Calculations on Tm2Zn17 (P63/mmc) with r²SCAN yield an energy above the convex hull of 0.0 meV/atom, a total density of states (TDOS) at E_F of 0.24 per eV per atom, a bare Sommerfeld coefficient of 10.6 mJ/(mol K²) and a crystal density of 8.32 g/cm³. Calculations on Cu7In3 with 6 of 28 Cu atoms replaced by Pd with r²SCAN yield a ΔV/V on formation from the elements of -9.39 %, a formation enthalpy of -0.172 eV/atom and a formation energy relative to competing phases of 0.052 eV/atom. Calculations on CaCoO3 (C2/c) with r²SCAN+U yield an energy above the convex hull of 115 meV/atom, a total density of states (TDOS) at E_F of 0.12 per eV per atom, a bare Sommerfeld coefficient of 1.40 mJ/(mol K²) and a crystal density of 4.58 g/cm³. With PBEsol+DMFT, we obtain for monoclinic PtMoO4 (P2/c, monoclinic) a linear specific heat coefficient γ of 7.038 mJ/(mol K²). In experiments on Gd2O3 (C2/m), the density is 8.298 g/cm³ (monoclinic), the bulk modulus is 147 GPa (powder, pressure-volume equation of state) and the heat capacity is 25.5 cal/(mol K) (monoclinic, 298 K). In experiments on Gd2O3 (Ia-3), the volume is 15.70 Å³/atom (diffraction). Calculations on monoclinic Gd2O3 (C2/m) with r²SCAN yield a mean atomic volume V_at (T = 300 K) of 14.61 A^3/atom, a mass density at 300 K of 8.24 g/cm³, a bulk modulus without zero-point or thermal effects of 143 GPa, a B(0 K) of 140 GPa, a B(300 K) of 138 GPa and an isobaric heat capacity at 300 K of 106.0 J/(mol K). Calculations on monoclinic CoRh2Se6 (C2/m, monoclinic) with r²SCAN yield an energy above the convex hull of 21 meV/atom, a cohesive energy per atom of 3.85 eV atom⁻¹, a total density of states (TDOS) at E_F of 0.24 per eV per atom, a bare Sommerfeld coefficient of 5.04 mJ/(mol K²) and a crystal density of 7.33 g/cm³. With r²SCAN, we obtain for tetragonal Co4Ni4Pt5 (I4/m, tetragonal) an energy above the convex hull of 46 meV/atom, a cohesive energy per atom of 5.15 eV atom⁻¹, a total density of states (TDOS) at E_F of 0.66 per eV per atom, a bare Sommerfeld coefficient of 20.3 mJ/(mol K²), a crystal density of 14.53 g/cm³ and a ΔH_f (incl. SOC) of -0.075 eV atom⁻¹. With r²SCAN, harmonic, we obtain for cubic Mg3Ga (Pm-3m, cubic) an ω_upper/ω_lower of the lowest phonon gap (r2SCAN, 1 if none) of 1, a zero-point energy (r2SCAN) of 31.3 meV/atom and a r2SCAN vibrational entropy at 298 K of 133.6 J/(mol K). Calculations on tetragonal La2Rh4InSb3 (P-4m2, tetragonal) with r²SCAN yield an energy above the convex hull of 0.0 meV/atom, a cohesive energy per atom of 4.88 eV atom⁻¹, a total density of states (TDOS) at E_F of 0.55 per eV per atom, a bare Sommerfeld coefficient of 13.0 mJ/(mol K²), a crystal density of 8.95 g/cm³ and a ΔH_f (incl. SOC) of -0.909 eV atom⁻¹. Calculations on hexagonal Au10In3 (P6_3/m, hexagonal) with r²SCAN yield an energy above the convex hull of 0.0 meV/atom, a cohesive energy per atom of 3.32 eV atom⁻¹, a total density of states (TDOS) at E_F of 0.29 per eV per atom, a bare Sommerfeld coefficient of 9.0 mJ/(mol K²), a crystal density of 16.18 g/cm³ and a ΔH_f (incl. SOC) of -0.131 eV atom⁻¹. Calculations on cubic Sc6Sn2C (Fm-3m, cubic) with GGA-PBEsol yield a lowest zone-center optical phonon frequency (negative if imaginary) of 105.0 cm-1, an average linear CTE at 300 K of 10.40 10⁻⁶/K, a Grüneisen constant γ at 300 K of 1.325, a C_p at 300 K of 211.95 J/(mol K) and an entropy (298.15 K) of 272.97 J/(mol K). Calculations on monoclinic Hf3Pd7 (C2/m, monoclinic) with r²SCAN yield an energy above the convex hull of 52 meV/atom, a cohesive energy per atom of 5.57 eV atom⁻¹, a total density of states (TDOS) at E_F of 0.49 per eV per atom, a bare Sommerfeld coefficient of 11.5 mJ/(mol K²), a crystal density of 13.06 g/cm³ and a ΔH_f (incl. SOC) of -0.796 eV atom⁻¹. Experimentally, Ti2Rh (phase not stated) has a Sommerfeld coefficient of 4.74 mJ/(mol K²) (low-temperature specific heat). With PBEsol+DMFT, we obtain for tetragonal Ti2Rh (I4/mmm, tetragonal) a linear specific heat coefficient γ of 3.684 mJ/(mol K²). Calculations on YZnGa (P-6m2) with r²SCAN yield an energy above the convex hull of 39 meV/atom, a cohesive energy per atom of 3.45 eV atom⁻¹, a total density of states (TDOS) at E_F of 0.56 per eV per atom, a bare Sommerfeld coefficient of 3.99 mJ/(mol K²) and a crystal density of 6.18 g/cm³. Calculations on tetragonal Ba2Sr4Bi3O2 (I4/mmm, tetragonal) with r²SCAN+rVV10 yield an energy above the convex hull of 91 meV/atom, a cohesive energy per atom of 4.11 eV atom⁻¹, a total density of states (TDOS) at E_F of 0.49 per eV per atom, a bare Sommerfeld coefficient of 12.6 mJ/(mol K²), a crystal density of 5.99 g/cm³ and a ΔH_f (incl. SOC) of -1.803 eV atom⁻¹. In experiments on Ni (Fm-3m), the cohesive energy is 4.46 eV per atom, the Sommerfeld coefficient is 7.02 mJ/(mol K²) (low temperature, low-temperature heat capacity) and the density is 8.9 g/cm³ (fcc, 298 K). Calculations on cubic nickel (Ni) (Fm-3m, cubic) with r²SCAN yield an energy above the convex hull of 0.0 meV/atom, a cohesive energy per atom of 4.65 eV atom⁻¹, a total density of states (TDOS) at E_F of 1.18 per eV per atom, a bare Sommerfeld coefficient of 2.78 mJ/(mol K²) and a crystal density of 9.27 g/cm³. Calculations on rhombohedral Mg4TaNb3N8 (R-3m, rhombohedral) with r²SCAN yield an energy above the convex hull of 105 meV/atom, a cohesive energy per atom of 5.76 eV atom⁻¹, a total density of states (TDOS) at E_F of 0.30 per eV per atom, a bare Sommerfeld coefficient of 11.4 mJ/(mol K²), a crystal density of 6.66 g/cm³ and a ΔH_f (incl. SOC) of -1.236 eV atom⁻¹. In the lab, Mn3Sn (P63/mmc) shows a Sommerfeld coefficient of 32.48 mJ/(mol K²) (single crystal, fit over 2-15 K, low-temperature specific heat). With r²SCAN, we obtain for Mn3Sn (Fm-3m) an energy above the convex hull of 39 meV/atom, a cohesive energy per atom of 3.25 eV atom⁻¹, a total density of states (TDOS) at E_F of 0.75 per eV per atom, a bare Sommerfeld coefficient of 7.04 mJ/(mol K²), a crystal density of 7.20 g/cm³ and a ΔH_f (incl. SOC) of -0.017 eV atom⁻¹. With r²SCAN, quasi-harmonic to first order, at constant pressure, with the electrons' part, if any, we obtain for rhombohedral Sc2Fe3Ir (R-3m, rhombohedral) a C_p(300 K) from r2SCAN of 141.6 J/(mol K). With r²SCAN, we obtain for Na3FeS3 (P21/c) a C_V at 50 K of 47.6 J/(mol K), a C_V at 100 K of 105.0 J/(mol K), a C_V at 200 K of 148.4 J/(mol K), a C_V at 298 K of 161.7 J/(mol K), a C_V at 600 K of 171.5 J/(mol K) and a C_V at 1000 K of 173.6 J/(mol K). Calculations on WMo3S4Se2Te2 (P3m1) (P3m1 order with 0% unlike pairs) with PBEsol+DMFT yield a linear specific heat coefficient γ of 1.92 mJ/(mol K²). Calculations on amorphous In50Sn27Ga14Al9 oxide with r²SCAN+rVV10 (remark: a learned potential made the glass) yield a phonon contribution to the entropy at 300 K of 2.48 k_B per atom and an E_ZPE of 66.7 meV/atom. With PBEsol+DMFT, we obtain for CoPt3Ni3 (Imm2) a linear specific heat coefficient γ of 90.65 mJ/(mol K²). Calculations on tetragonal K2Na4Be2O5 (P4_2/mnm, tetragonal) with r²SCAN yield a C_V at 50 K of 42 J/(mol K), a C_V at 100 K of 124 J/(mol K), a C_V at 200 K of 213 J/(mol K), a C_V at 298 K of 254 J/(mol K), a C_V at 600 K of 300 J/(mol K) and a C_V at 1000 K of 315 J/(mol K).